According to DFT (PBEsol), C14 ScOs2 has an average linear thermal expansion coefficient at room temperature of 6.449 ×10⁻⁶ K⁻¹, a Grüneisen γ(300 K) of 2.013, a heat capacity at room temperature under constant pressure of 73.89 J/(mol K) and a S(298.15 K) of 107.22 J/(mol K).
According to DFT (PBEsol), L1₂-ordered AgPd3 has an average linear thermal expansion coefficient at room temperature of 11.27 ×10⁻⁶ K⁻¹, a Grüneisen γ(300 K) of 2.241, a heat capacity at room temperature under constant pressure of 100.40 J/(mol K) and a S(298.15 K) of 144.24 J/(mol K).
At the DFT (PBEsol) level, Hf2ZrB6 (R-3m) shows an average linear thermal expansion coefficient at room temperature of 4.675 ×10⁻⁶ K⁻¹, a Grüneisen γ(300 K) of 1.353, a heat capacity at room temperature under constant pressure of 144.72 J/(mol K) and a S(298.15 K) of 117.72 J/(mol K).
According to DFT (PBEsol), ordered AlSb0.25P0.75 (P-43m) has an average linear thermal expansion coefficient at room temperature of 3.366 ×10⁻⁶ K⁻¹, a Grüneisen γ(300 K) of 0.487, a heat capacity at room temperature under constant pressure of 42.74 J/(mol K) and a S(298.15 K) of 48.86 J/(mol K).
At the DFT-LDA level, rock-salt RbH (Fm-3m) (remark: doubtful) shows an average linear thermal expansion coefficient at room temperature of 29.30 ×10⁻⁶ K⁻¹, a Grüneisen γ(300 K) of 0.999, a heat capacity at room temperature under constant pressure of 38.90 J/(mol K) and a S(298.15 K) of 60.64 J/(mol K).
Measurements on CaWO4 (I41/a) find a linear thermal expansion coefficient of 14.1 10⁻⁶/K (scheelite, polycrystal, 298 to 1123 K, dilatometry), a Grüneisen parameter of 1.177 (tetragonal, 293 K, Hill average of single-crystal elastic constants), a heat capacity of 114.1 J/(mol K) (single crystal, 298.15 K, adiabatic calorimetry) and a standard entropy of 126.4 J/(mol K) (single crystal, 298 K). According to DFT (PBEsol), calcium tungstate (CaWO4) (I41/a) has an average linear thermal expansion coefficient at room temperature of 10.70 ×10⁻⁶ K⁻¹, a Grüneisen γ(300 K) of 1.065, a heat capacity at room temperature under constant pressure of 114.66 J/(mol K) and a S(298.15 K) of 129.90 J/(mol K).
Experiment gives Cu (Fm-3m) a linear thermal expansion coefficient of 17 10⁻⁶/K (mean value), a Grüneisen parameter of 1.96 (fcc, 298 K, from expansion, compressibility and heat capacity), a heat capacity of 24.5 J/(mol K) (fcc, 293 K) and a standard entropy of 33.3 J/(mol K) (from free-energy function at 298.15 K). At the DFT (PBEsol) level, Cu (Fm-3m) shows an average linear thermal expansion coefficient at room temperature of 14.02 ×10⁻⁶ K⁻¹, a Grüneisen γ(300 K) of 2.012, a heat capacity at room temperature under constant pressure of 24.23 J/(mol K) and a S(298.15 K) of 31.37 J/(mol K).
When HfB2 (P6/mmm) is measured, the linear thermal expansion coefficient is 6.3 10⁻⁶/K (hexagonal), the heat capacity is 50.1 J/(mol K) and the standard entropy is 10.2 cal/(mol K) (298 K). At the DFT (PBEsol) level, AlB2-type hafnium diboride (HfB2) shows an average linear thermal expansion coefficient at room temperature of 4.680 ×10⁻⁶ K⁻¹, a Grüneisen γ(300 K) of 1.365, a heat capacity at room temperature under constant pressure of 48.30 J/(mol K) and a S(298.15 K) of 41.31 J/(mol K).